DFT results

According to PBEsol+DMFT, delafossite RhPdO2 has a Sommerfeld coefficient of 1.824 mJ/(mol K²).
According to r2SCAN, SrAuO2 (space group P4/mmm) has an entropy at 298.15 K of 128.80 J/(mol K).
According to r2SCAN, La5PdGa4 (space group P4/mmm) has an E_above_hull of 77 meV atom⁻¹, an atomization energy per atom of 4.16 eV atom⁻¹, a density of states at the Fermi level of 0.45 per eV per atom, a bare Sommerfeld coefficient of 10.5 mJ/(mol K²) and a mass per unit volume of 6.80 g/cm³.
According to r2SCAN, Sr3AlSi3 (space group #12) has an E_above_hull of 47 meV atom⁻¹, an atomization energy per atom of 3.75 eV atom⁻¹, a density of states at the Fermi level of 0.24 per eV per atom, a bare Sommerfeld coefficient of 3.92 mJ/(mol K²) and a mass per unit volume of 3.38 g/cm³.
At the r2SCAN+U level, YVF5 (space group #15) shows a phonon entropy S_ph(50 K) of 14.0 J/(mol K), a phonon entropy S_ph(100 K) of 51.1 J/(mol K), a phonon entropy S_ph(200 K) of 122.5 J/(mol K), a phonon entropy S_ph(298 K) of 178.5 J/(mol K), a phonon entropy S_ph(600 K) of 289.8 J/(mol K) and a phonon entropy S_ph(1000 K) of 376.6 J/(mol K).
At the a learned potential, harmonic, on a structure that the potential relaxed and DFT didn't level, BaAu13 (space group #226) (element: Ba) shows a MLIP ratio of the top to the bottom of the first phonon gap (1 if gapless) of 1, an E_ZP (ML potential) of 17.1 meV atom⁻¹, a harmonic lattice entropy at 298 K from ML force field phonons of 676 J/(mol K), a MLIP-predicted mean barium phonon frequency of 63 cm⁻¹ and an rms displacement of Ba along one axis at 298 K from a machine-learned potential of 0.123 Å.
According to r2SCAN, La3Ir4Ge4 (space group #71) has an E_above_hull of 0.0 meV atom⁻¹, an atomization energy per atom of 6.00 eV atom⁻¹, a density of states at the Fermi level of 0.47 per eV per atom, a bare Sommerfeld coefficient of 12.2 mJ/(mol K²), a mass per unit volume of 10.84 g/cm³ and a formation energy per atom including spin-orbit coupling of -0.911 eV atom⁻¹.
According to r2SCAN, BaLa2(TeO6)(O2) (space group #2) has a phonon entropy S_ph(50 K) of 35 J/(mol K), a phonon entropy S_ph(100 K) of 96 J/(mol K), a phonon entropy S_ph(200 K) of 206 J/(mol K), a phonon entropy S_ph(298 K) of 294 J/(mol K), a phonon entropy S_ph(600 K) of 479 J/(mol K) and a phonon entropy S_ph(1000 K) of 625 J/(mol K).
According to r2SCAN, Ti4TaAl5 (space group P4/mmm) has an E_above_hull of 16 meV atom⁻¹, an atomization energy per atom of 4.88 eV atom⁻¹, a density of states at the Fermi level of 0.70 per eV per atom, a bare Sommerfeld coefficient of 16.5 mJ/(mol K²), a mass per unit volume of 5.21 g/cm³ and a formation energy per atom including spin-orbit coupling of -0.411 eV atom⁻¹.
At the r2SCAN level, NbVRh (space group #74) shows an E_above_hull of 25 meV atom⁻¹, an atomization energy per atom of 5.87 eV atom⁻¹, a density of states at the Fermi level of 0.95 per eV per atom, a bare Sommerfeld coefficient of 6.75 mJ/(mol K²) and a mass per unit volume of 9.03 g/cm³.
According to r2SCAN+rVV10, La5IrS4 (space group #139) has an E_above_hull of 20 meV atom⁻¹, an atomization energy per atom of 6.21 eV atom⁻¹, a density of states at the Fermi level of 0.62 per eV per atom, a bare Sommerfeld coefficient of 14.6 mJ/(mol K²), a mass per unit volume of 6.60 g/cm³ and a formation energy per atom including spin-orbit coupling of -2.094 eV atom⁻¹.
At the PBEsol+DMFT level, Pd4In2SnSb (space group Pm) shows a Sommerfeld coefficient of 5.808 mJ/(mol K²).
According to r2SCAN+U, LiU3O8 (space group #38) has a phonon entropy S_ph(50 K) of 19 J/(mol K), a phonon entropy S_ph(100 K) of 71 J/(mol K), a phonon entropy S_ph(200 K) of 181 J/(mol K), a phonon entropy S_ph(298 K) of 271 J/(mol K), a phonon entropy S_ph(600 K) of 458 J/(mol K) and a phonon entropy S_ph(1000 K) of 606 J/(mol K).
At the r2SCAN level, SrRhGe3 (space group #107) shows a molar heat capacity at constant volume at 50 K of 43.5 J/(mol K), a molar heat capacity at constant volume at 100 K of 88.0 J/(mol K), a molar heat capacity at constant volume at 200 K of 113.5 J/(mol K), a molar heat capacity at constant volume at 298 K of 119.5 J/(mol K), a molar heat capacity at constant volume at 600 K of 123.5 J/(mol K) and a molar heat capacity at constant volume at 1000 K of 124.0 J/(mol K).
At the r2SCAN level, Ni3Ir (space group #65) shows an E_above_hull of 25 meV atom⁻¹, an atomization energy per atom of 5.26 eV atom⁻¹, a density of states at the Fermi level of 1.00 per eV per atom, a bare Sommerfeld coefficient of 9.44 mJ/(mol K²), a mass per unit volume of 13.07 g/cm³ and a formation energy per atom including spin-orbit coupling of 0.006 eV atom⁻¹.
At the r2SCAN level, SrFe6Ge6 (space group #191) shows an E_above_hull of 102 meV atom⁻¹, an atomization energy per atom of 4.16 eV atom⁻¹, a density of states at the Fermi level of 0.26 per eV per atom, a bare Sommerfeld coefficient of 7.9 mJ/(mol K²) and a mass per unit volume of 7.44 g/cm³.
At the r2SCAN+rVV10 level, a-BSiTiOx (B:Si:Ti = 54:31:15) (remark: a learned potential made the glass) shows a lattice vibrational entropy at 300 K of 1.72 k_B per atom and a zero-point vibrational energy of 113 meV atom⁻¹.
At the PBEsol+DMFT level, V2GaC MAX phase shows a Sommerfeld coefficient of 6.536 mJ/(mol K²).
At the r2SCAN level, BaIrSnGe2 (space group I4mm) shows an E_above_hull of 25 meV atom⁻¹, an atomization energy per atom of 4.58 eV atom⁻¹, a density of states at the Fermi level of 0.33 per eV per atom, a bare Sommerfeld coefficient of 3.85 mJ/(mol K²), a mass per unit volume of 8.56 g/cm³ and a formation energy per atom including spin-orbit coupling of -0.541 eV atom⁻¹.
At the PBEsol+DMFT level, the (0001) surface plane of Ti6Al2O (space group #164) (t_film = 4.6 Å) shows a Sommerfeld coefficient of 46.026 mJ/(mol K²).
At the r2SCAN, harmonic, at constant volume level, L12 FePd3 shows a harmonic heat capacity at 298 K by r2SCAN of 95.2 J/(mol K).
At the r2SCAN+U level, Ni2InSbO6 (space group #146) shows a phonon entropy S_ph(50 K) of 8 J/(mol K), a phonon entropy S_ph(100 K) of 37 J/(mol K), a phonon entropy S_ph(200 K) of 112 J/(mol K), a phonon entropy S_ph(298 K) of 180 J/(mol K), a phonon entropy S_ph(600 K) of 329 J/(mol K) and a phonon entropy S_ph(1000 K) of 451 J/(mol K).
According to r2SCAN, VWRh6 (space group #187) has an E_above_hull of 0.0 meV atom⁻¹, an atomization energy per atom of 6.02 eV atom⁻¹, a density of states at the Fermi level of 0.59 per eV per atom, a bare Sommerfeld coefficient of 11.20 mJ/(mol K²), a mass per unit volume of 12.87 g/cm³ and a formation energy per atom including spin-orbit coupling of -0.352 eV atom⁻¹.
At the PBEsol+DMFT level, D019 Ni3Sn shows a Sommerfeld coefficient of 6.992 mJ/(mol K²). Measurements on Ni3Sn (P63/mmc) find a Sommerfeld coefficient of 9 mJ/(mol K²) (from the heat capacity, on a polycrystal).